[r2SCAN+U] triclinic PuFeAc₂O₈ (P-1): energy above hull = 132 meV/atom, density = 8.01 g/cm³, formation energy with spin-orbit coupling = -2.864 eV/atom
[r2SCAN+rVV10] P6₃/mmc Nb₂GaC (0001)/R-3m KSmS₂ (0001) interface (remark: this method failed a lab check: work of separation): work of separation = 0.30 J/m²
[r2SCAN meta-GGA] cubic ordered Zn₀.₇₅Cd₀.₂₅IrRhAl (P-43m), in the Mg₃CdIr₄Rh₄Al₄ lattice (remark: doubtful): density of states within about 0.4 eV of the Fermi level = 0.306 states/eV per atom
[PET-OMat-S (machine-learned potential)] BeAl2SiN4 (I-42m): shear modulus (Hill average) = 141.4 GPa, Young's modulus (Hill average) = 344.4 GPa, elastic constant C11 = 317.1 GPa, elastic constant C12 = 141.3 GPa, elastic constant C13 = 144.2 GPa, elastic constant C33 = 341.1 GPa
[r2SCAN+rVV10] TlPdPaSe3 (Cmcm): electrons per atom (filled shells, Pa 5f) = 1.7, band centre from the valence band top (filled shells, Pa 5f) = -1.55 eV, electrons per atom (filled shells, Se 4p) = 4.3, band centre from the valence band top (filled shells, Se 4p) = -3.17 eV
[r2SCAN meta-GGA] trigonal Mg₂SrN₂ (P-3m1): mean on site force constant (Sr) = 115 N/m, mean on site force constant (Mg) = 167 N/m, mean on site force constant (N) = 147 N/m
[HSE06 hybrid DFT] tetragonal LaSiO₂N (P4/mmm): volume = 10.2 Å³ per atom; vs lab value: LaSiO2N (P63/mcm): volume = 14.73 Å³/atom (diffraction)
[r2SCAN+rVV10] monoclinic C₁₀H₈Cl₂N₂S₂Sn (C2/c): electrons per atom (filled shells, Cl 3p) = 5.5, band centre from the valence band top (filled shells, Cl 3p) = -2.22 eV
[HSE06 hybrid DFT] tetragonal CuCsP₂S₆ (I4/mcm): calculated least direct gap = 2.41 eV, calculated band gap with spin-orbit coupling = 2.36 eV
[r2SCAN meta-GGA] trigonal Ni₂LaCaP₂ (P-3m1): field gradient Vzz (Ca) = -1.25 ×10²¹ V/m², field gradient's asymmetry (Ca) = 0.00, quadrupole coupling size (Ca) = 1.23 MHz, highest NQR line (Ca) = 0.263 MHz, field gradient Vzz (La) = -7.60 ×10²¹ V/m², field gradient's asymmetry (La) = 0.00
[r2SCAN meta-GGA] tetragonal ZnPdTi (P4/nmm): volume = 14.9 Å³ per atom
[HSE06 hybrid DFT] C2H10AlB5N2O10 (Pc), (100) surface, ending in O over BO, from the bulk band edges: surface ionization energy = 9.56 eV
[r2SCAN+rVV10] monoclinic InBiS₄ (P2/m): shear modulus = 16 GPa, Young's modulus = 42 GPa
[HSE06 hybrid DFT] monoclinic SrCaO₄ (C2): electronic permittivity = 2.94, refractive index = 1.71, birefringence = 0.146, reflectance below the gap = 0.069, electronic polarisability = 7.79 Å³ per formula unit
[r2SCAN+U+rVV10] Tl2MoBr4Cl2 (C2/m): formation energy = -0.96 eV per atom
[r2SCAN+rVV10 shifted to the HSE06 gap] Tl3USn2Se6 (C2/m): refractive index at 589 nm (at 31° from c) = 3.64, refractive index at 589 nm (at 21° from b) = 3.87, refractive index at 589 nm (at 25° from a) = 3.92